DFT (r2SCAN) predicts that In7GaO12 in C2/c has a vibrational entropy at 50 K of 24 J/(mol K), a vibrational entropy at 100 K of 94 J/(mol K), a vibrational entropy at 200 K of 258 J/(mol K), a vibrational entropy at 298 K of 400 J/(mol K), a vibrational entropy at 600 K of 706 J/(mol K) and a vibrational entropy at 1000 K of 952 J/(mol K).
r2SCAN+U gives GaTiF6 in P-1 a vibrational entropy at 50 K of 11.2 J/(mol K), a vibrational entropy at 100 K of 44.0 J/(mol K), a vibrational entropy at 200 K of 117.6 J/(mol K), a vibrational entropy at 298 K of 177.6 J/(mol K), a vibrational entropy at 600 K of 303.2 J/(mol K) and a vibrational entropy at 1000 K of 401.6 J/(mol K).
r2SCAN+rVV10 predicts that InNbO3 in R-3 has a vibrational entropy at 50 K of 20.0 J/(mol K), a vibrational entropy at 100 K of 47.5 J/(mol K), a vibrational entropy at 200 K of 93.5 J/(mol K), a vibrational entropy at 298 K of 130.0 J/(mol K), a vibrational entropy at 600 K of 206.0 J/(mol K) and a vibrational entropy at 1000 K of 267.5 J/(mol K).
r2SCAN+rVV10 gives Rb2MoS4 in Pnma a vibrational entropy at 50 K of 51.8 J/(mol K), a vibrational entropy at 100 K of 119.0 J/(mol K), a vibrational entropy at 200 K of 210.0 J/(mol K), a vibrational entropy at 298 K of 271.6 J/(mol K), a vibrational entropy at 600 K of 387.1 J/(mol K) and a vibrational entropy at 1000 K of 474.6 J/(mol K).
DFT (r2SCAN) gives SrZr4(PO4)6 in R-3 a vibrational entropy at 50 K of 56 J/(mol K), a vibrational entropy at 100 K of 175 J/(mol K), a vibrational entropy at 200 K of 416 J/(mol K), a vibrational entropy at 298 K of 620 J/(mol K), a vibrational entropy at 600 K of 1088 J/(mol K) and a vibrational entropy at 1000 K of 1494 J/(mol K).
r2SCAN+U predicts that CoSc2IrO8 in Cmmm has a vibrational entropy at 50 K of 10 J/(mol K), a vibrational entropy at 100 K of 46 J/(mol K), a vibrational entropy at 200 K of 137 J/(mol K), a vibrational entropy at 298 K of 218 J/(mol K), a vibrational entropy at 600 K of 397 J/(mol K) and a vibrational entropy at 1000 K of 544 J/(mol K).
DFT (r2SCAN) predicts that K2SrP4O12 in I-4, #82 has a vibrational entropy at 50 K of 34 J/(mol K), a vibrational entropy at 100 K of 110 J/(mol K), a vibrational entropy at 200 K of 251 J/(mol K), a vibrational entropy at 298 K of 365 J/(mol K), a vibrational entropy at 600 K of 619 J/(mol K) and a vibrational entropy at 1000 K of 840 J/(mol K).
r2SCAN+U predicts that KCoPO4·H2O in Pc, #7 has a vibrational entropy at 50 K of 12 J/(mol K), a vibrational entropy at 100 K of 47 J/(mol K), a vibrational entropy at 200 K of 117 J/(mol K), a vibrational entropy at 298 K of 173 J/(mol K), a vibrational entropy at 600 K of 300 J/(mol K) and a vibrational entropy at 1000 K of 409 J/(mol K).
DFT (r2SCAN) gives Sc3As2 in Pnma, #62 a vibrational entropy at 50 K of 9.5 J/(mol K), a vibrational entropy at 100 K of 42.5 J/(mol K), a vibrational entropy at 200 K of 106.0 J/(mol K), a vibrational entropy at 298 K of 150.5 J/(mol K), a vibrational entropy at 600 K of 234.5 J/(mol K) and a vibrational entropy at 1000 K of 297.5 J/(mol K).
DFT (r2SCAN) gives trirutile zinc tantalate (ZnTa2O6) a vibrational entropy at 50 K of 16.2 J/(mol K), a vibrational entropy at 100 K of 51.3 J/(mol K), a vibrational entropy at 200 K of 124.2 J/(mol K), a vibrational entropy at 298 K of 185.4 J/(mol K), a vibrational entropy at 600 K of 320.4 J/(mol K) and a vibrational entropy at 1000 K of 429.3 J/(mol K).
DFT (r2SCAN) predicts that SrPuO4 in C2/m, #12 has a vibrational entropy at 50 K of 9.0 J/(mol K), a vibrational entropy at 100 K of 33.0 J/(mol K), a vibrational entropy at 200 K of 85.8 J/(mol K), a vibrational entropy at 298 K of 129.6 J/(mol K), a vibrational entropy at 600 K of 222.6 J/(mol K) and a vibrational entropy at 1000 K of 296.4 J/(mol K).
Experimentally, YTaO4 (M' monoclinic, P2/c) has a standard entropy of 115.6 J/(mol K) (powder, 298 K, cryogenic heat capacity measurements). DFT (r2SCAN) gives M-YTaO4 in C2/c a vibrational entropy at 50 K of 6.6 J/(mol K), a vibrational entropy at 100 K of 27.6 J/(mol K), a vibrational entropy at 200 K of 75.0 J/(mol K), a vibrational entropy at 298 K of 115.2 J/(mol K), a vibrational entropy at 600 K of 204.6 J/(mol K) and a vibrational entropy at 1000 K of 277.2 J/(mol K).
DFT (r2SCAN) gives Ca6Sn2Ge in P-62m, #189 a vibrational entropy at 50 K of 44.1 J/(mol K), a vibrational entropy at 100 K of 134.1 J/(mol K), a vibrational entropy at 200 K of 266.4 J/(mol K), a vibrational entropy at 298 K of 351.0 J/(mol K), a vibrational entropy at 600 K of 504.9 J/(mol K) and a vibrational entropy at 1000 K of 619.2 J/(mol K).
DFT (r2SCAN) gives chalcopyrite CuInS2 in I-42d a vibrational entropy at 50 K of 18.4 J/(mol K), a vibrational entropy at 100 K of 48.4 J/(mol K), a vibrational entropy at 200 K of 97.6 J/(mol K), a vibrational entropy at 298 K of 132.8 J/(mol K), a vibrational entropy at 600 K of 199.2 J/(mol K) and a vibrational entropy at 1000 K of 249.6 J/(mol K).
DFT (r2SCAN) predicts that tetragonal BaNi2As2 in I4/mmm has a vibrational entropy at 50 K of 29.5 J/(mol K), a vibrational entropy at 100 K of 77.0 J/(mol K), a vibrational entropy at 200 K of 147.5 J/(mol K), a vibrational entropy at 298 K of 193.5 J/(mol K), a vibrational entropy at 600 K of 278.5 J/(mol K) and a vibrational entropy at 1000 K of 342.0 J/(mol K).
DFT (r2SCAN) predicts that Nb4Ni2N in Fd-3m, #227 has a vibrational entropy at 50 K of 9.8 J/(mol K), a vibrational entropy at 100 K of 48.3 J/(mol K), a vibrational entropy at 200 K of 126.0 J/(mol K), a vibrational entropy at 298 K of 184.1 J/(mol K), a vibrational entropy at 600 K of 297.5 J/(mol K) and a vibrational entropy at 1000 K of 384.3 J/(mol K).